r2SCAN predicts that Dy2Mo3O10(SeO3)2·H2O (P21/m, monoclinic) has an effective mass of holes in the a direction of 2.8 m0 and a b-axis hole effective mass of 3.7 m0.

r2SCAN gives La5Sc (Cmmm, orthorhombic) a nearest-neighbour La–Sc distance of 3.67 Å and a closest La–La contact distance of 3.68 Å.

r2SCAN+U gives Ba2CuSn2F14 (C2/c) a μ_Cu of 0.77 μB.

HSE06 gives nitrogen hopping between interstitial positions in orthorhombic YF3 (charge state -3) (remark: r2SCAN's barrier changed by +0.31 eV from the smaller supercell to the larger, so it may not be converged in the cell's size) a migration barrier height along [0 0 1] of 1.58 eV.

r2SCAN predicts that BaMg2AuZn (I4mm, tetragonal) has a lattice constant a of 4.557 Å, a c lattice constant of 12.29 Å, a calculated density of 5.835 g cm⁻³, an average nearest-neighbor distance of 2.925 Å and a smallest interatomic separation of 2.760 Å.

r2SCAN predicts that Sc4CoRh3 (P4/mmm, tetragonal) has a L* (CIELAB colour) of 71, a CIELAB a* of 5, a b* (CIELAB color) of 7 and a CIELAB chroma C* of 9.

HSE06 gives Be2PN3 (Cmc21, orthorhombic) a theoretical Eg of 6.33 eV.

r2SCAN+rVV10 predicts that CsLiPu2Se4 (Cmcm) has an energy above the hull (EAH) of 0.0 meV per atom, an atomisation energy per atom of 4.37 eV atom⁻¹, a calculated density of 6.77 g cm⁻³ and a DFT+SOC formation energy of -1.764 eV atom⁻¹.

r2SCAN+U predicts that Ra2Mn(OH)6 (P21/c) has a density-of-states mass of conduction electrons of 0.37 m0, an effective density of states in the conduction band at 300 K of 5.7e+18 per cm³, an energy separation to the next conduction band of the same spin of 1.72 eV, an effective mass of a hole (m*h) of 20 m0, a m*_DOS,h of 12 m0 and an effective DOS Nv (T = 300 K) of 1e+21 per cm³.

PET-OMAD-S+D3(BJ) (machine-learned potential) predicts that Al4Sb3As (P21, monoclinic) has a longitudinal wave velocity of the polycrystalline aggregate of 4.408 km s⁻¹, a transverse acoustic velocity vT in polycrystalline form of 2.336 km s⁻¹ and a Debye characteristic temperature from elastic data of 269.6 K.

r2SCAN predicts that γ-Ir2Zn11 has a reflectivity for light of wavelength 450 nm of 55 %, a reflectivity for light of wavelength 550 nm of 52 %, a reflectivity for light of wavelength 633 nm of 56 % and a reflectivity for light of wavelength 650 nm of 56 %.

r2SCAN gives Sc5Se6 (C2/m, monoclinic) a shear modulus G of 48.3 GPa, a Young's modulus E of 118 GPa, a Poisson ratio (ν) of 0.23, a calculated density of 4.84 g cm⁻³, a bulk modulus under hydrostatic loading of 71.7 GPa and a universal elastic anisotropy (AU) of 0.56.

PBEsol predicts that B20 MnSi (P213) has a bulk modulus B of 220 GPa. As measured, it has a bulk modulus of 167 GPa (X-ray diffraction in a diamond anvil cell).

rVV10 predicts that Sc3VO4Br4 (Fmm2, orthorhombic) (external pressure of 1.5 GPa) has a theoretical Eg of 0.50 eV.

r2SCAN gives ScCoSn3 (Cmmm, orthorhombic) a N(EF) with SOC of 0.49 per eV per atom.

rMS-RPBEl gives Ir3Ni2GeSi4 (Amm2, orthorhombic) an average DOS within approximately ±0.2 eV of the Fermi level of 0.443 states/eV per atom.